According to PET-MAD, anharmonic (SCPH), at 300 K, on a structure that the potential relaxed and DFT didn't, Ti3Y2O9 (space group Cc) (temperature: 300) has a volume at 300 K by SCPH in a learned potential of 12.08 Å³ per atom and a vibrational entropy at 300 K by SCPH in a learned potential of 255 J/(mol K). At the DFT (PBEsol) level, WP (tungsten phosphide) (space group I41md) shows a lowest optical phonon at the zone centre (negative if imaginary) of 116.5 cm⁻¹, a mean linear thermal expansion coefficient at 300 K of 5.263 10⁻⁶/K, a mean Grüneisen parameter at 300 K of 1.615, a heat capacity at constant pressure at 300 K of 44.04 J/(mol K) and an entropy at 298.15 K of 50.82 J/(mol K). At the PET-OMAD-S (machine-learned potential) level, InF3 (indium fluoride) (space group R-3c) shows a lowest optical phonon at the zone centre (negative if imaginary) of 102.9 cm⁻¹, a mean linear thermal expansion coefficient at 300 K of 32.76 10⁻⁶/K, a thermal expansion coefficient across the c axis at 300 K of 48.29 10⁻⁶/K, a thermal expansion coefficient along the c axis at 300 K of 1.693 10⁻⁶/K, a mean Grüneisen parameter at 300 K of 0.640 and a heat capacity at constant pressure at 300 K of 87.52 J/(mol K). Experiment gives InF3 (R-3c) a heat capacity of 92 J/(mol K) (298 K). According to PET-OMAD-S (machine-learned potential), PbPd3 (space group Pm-3m) has a lowest optical phonon at the zone centre (negative if imaginary) of 91.77 cm⁻¹, a mean linear thermal expansion coefficient at 300 K of 15.77 10⁻⁶/K, a mean Grüneisen parameter at 300 K of 2.759, a heat capacity at constant pressure at 300 K of 100.84 J/(mol K) and an entropy at 298.15 K of 165.68 J/(mol K). At the DFT (PBEsol) level, O3-ScNaO2 (space group R-3m) shows a lowest optical phonon at the zone centre (negative if imaginary) of 167.0 cm⁻¹, a mean linear thermal expansion coefficient at 300 K of 13.27 10⁻⁶/K, a thermal expansion coefficient across the c axis at 300 K of 10.34 10⁻⁶/K, a thermal expansion coefficient along the c axis at 300 K of 19.15 10⁻⁶/K, a mean Grüneisen parameter at 300 K of 1.499 and a heat capacity at constant pressure at 300 K of 81.88 J/(mol K). According to r2SCAN, quasi-harmonic to first order, at constant pressure, with the electrons' part, if any, orthorhombic Ni2BaP4 has a heat capacity at constant pressure at 300 K by r2SCAN of 157.5 J/(mol K). At the DFT (PBEsol) level, IrO2 (space group P42/mnm) shows a lowest optical phonon at the zone centre (negative if imaginary) of 172.5 cm⁻¹, a mean linear thermal expansion coefficient at 300 K of 2.711 10⁻⁶/K, a mean Grüneisen parameter at 300 K of 0.869, a heat capacity at constant pressure at 300 K of 52.65 J/(mol K) and an entropy at 298.15 K of 49.50 J/(mol K). Measurements on IrO2 (P42/mnm) find a linear thermal expansion coefficient of 3.8 10⁻⁶/K (in the basal plane, 300 K), a heat capacity of 57.32 J/(mol K) (298 K) and a standard entropy of 51 J/(mol K) (tetragonal, 298 K). According to DFT-LDA, NaCl-type cesium iodide (CsI) has a mean linear thermal expansion coefficient at 300 K of 29.97 10⁻⁶/K, a mean Grüneisen parameter at 300 K of 1.517, a heat capacity at constant pressure at 300 K of 51.60 J/(mol K) and an entropy at 298.15 K of 121.12 J/(mol K). In experiments on CsI (CsCl type, Pm-3m), the linear thermal expansion coefficient is 48.6 10⁻⁶/K. In experiments on CsI (Pm-3m), the Grüneisen parameter is 2 (298.15 K, thermodynamic), the heat capacity is 52.2 J/(mol K) and the standard entropy is 123.1 J/(mol K) (298.15 K, evaluated compilation). At the r2SCAN, harmonic level, MoSrRa2O6 (space group I4/m) shows a ratio of the lowest phonon gap's upper edge to its lower (1 if there is no gap) by r2SCAN of 1.33, a zero-point energy by r2SCAN of 49.9 meV per atom and a vibrational entropy at 298 K by r2SCAN of 289 J/(mol K). At the DFT (PBEsol) level, half-Heusler RuTaSb shows a lowest optical phonon at the zone centre (negative if imaginary) of 163.5 cm⁻¹, a mean linear thermal expansion coefficient at 300 K of 5.656 10⁻⁶/K, a mean Grüneisen parameter at 300 K of 1.624, a heat capacity at constant pressure at 300 K of 70.98 J/(mol K) and an entropy at 298.15 K of 96.72 J/(mol K). At the r2SCAN, harmonic, at constant volume level, LiTmO2 (lithium thulium oxide) (space group I41/amd) shows a harmonic heat capacity at 298 K by r2SCAN of 81.6 J/(mol K). According to DFT (PBE), rock-salt SrSe (space group Fm-3m) has a mean linear thermal expansion coefficient at 300 K of 15.65 10⁻⁶/K, a mean Grüneisen parameter at 300 K of 1.497, a heat capacity at constant pressure at 300 K of 49.66 J/(mol K) and an entropy at 298.15 K of 83.62 J/(mol K).